r2SCAN gives Rb$_{4}$IO$_{6}$ in R$\bar{3}$c, no. 167 a volume of 20.3 A^3/atom. r2SCAN predicts that PdMgCsF$_{5}$ in Imma, no. 74 has a volume of 16.1 A^3/atom. r2SCAN gives AlIr$_{3}$Pu$_{2}$ in R$\bar{3}$m, no. 166 a volume of 17.8 A^3/atom. r2SCAN+U+rVV10 predicts that W$_{2}$NiO$_{7}$ in C2/c, no. 15 has a volume of 11.2 A^3/atom. r2SCAN predicts that InWN3 in I-42d has a volume of 16.7 A^3/atom. r2SCAN+rVV10 predicts that 3R-niobium(IV) sulfide in R3m, no. 160 has a volume of 19.7 A^3/atom. r2SCAN gives Ba6PdPtIn in P312 a volume of 48.7 A^3/atom. r2SCAN predicts that Co$_{3}$ZrB in Pm$\bar{3}$m, no. 221 has a volume of 11.3 A^3/atom. r2SCAN predicts that BiGdO$_{4}$ in C2/c, no. 15 has a volume of 13.6 A^3/atom. SG4 predicts that Ag$_{8}$SF$_{6}$ in R$\bar{3}$, no. 148 has a volume of 15.6 A^3/atom. r2SCAN gives Au$_{4}$Pd$_{15}$Mn in P4/mmm, no. 123 a volume of 15.4 A^3/atom. LDA predicts that LaNi2PN in Cmcm has a volume of 13.1 A^3/atom. vdW-DF-cx predicts that YLaCN$_{2}$O$_{2}$ in P3m1, no. 156 has a volume of 15.2 A^3/atom. r2SCAN gives SrMg30ZnO32 in P4/mmm a volume of 9.6 A^3/atom. r2SCAN+U+rVV10 predicts that VInMgCl$_{6}$ in C2, no. 5 has a volume of 26.3 A^3/atom. PBEsol gives Au$_{4}$LaSb in F$\bar{4}$3m, no. 216 a volume of 21.0 A^3/atom. r2SCAN gives EuPdI$_{4}$O$_{12}$ in P1, no. 1 a volume of 16.0 A^3/atom. r2SCAN gives AlGa$_{2}$In$_{2}$Sb$_{5}$ in Imm2, no. 44 a volume of 31.4 A^3/atom. r2SCAN+rVV10 gives C$_{4}$H$_{10}$N$_{4}$Na$_{2}$O$_{7}$ in P$\bar{1}$, no. 2 a volume of 9.3 A^3/atom. Experimentally, C4H10N4Na2O7 (P-1) has a volume of 9.89 Å³/atom (298 K, diffraction). PBEsol predicts that ZnNiY$_{2}$O$_{6}$ in R$\bar{3}$, no. 148 has a volume of 10.6 A^3/atom. HSE06 gives lithium orthogermanate in Cmcm, no. 63 a volume of 9.5 A^3/atom. Experimentally, it has a volume of 9.60 Å³/atom (diffraction). r2SCAN gives Ba$_{2}$Sb$_{2}$O$_{5}$ in Pnma, no. 62 a volume of 20.9 A^3/atom. HSE06 predicts that TaPtAl in Imma has a volume of 15.5 A^3/atom. r2SCAN predicts that CuZr$_{2}$AsP in P3m1, no. 156 (at 2.5 GPa) has a volume of 17.0 A^3/atom.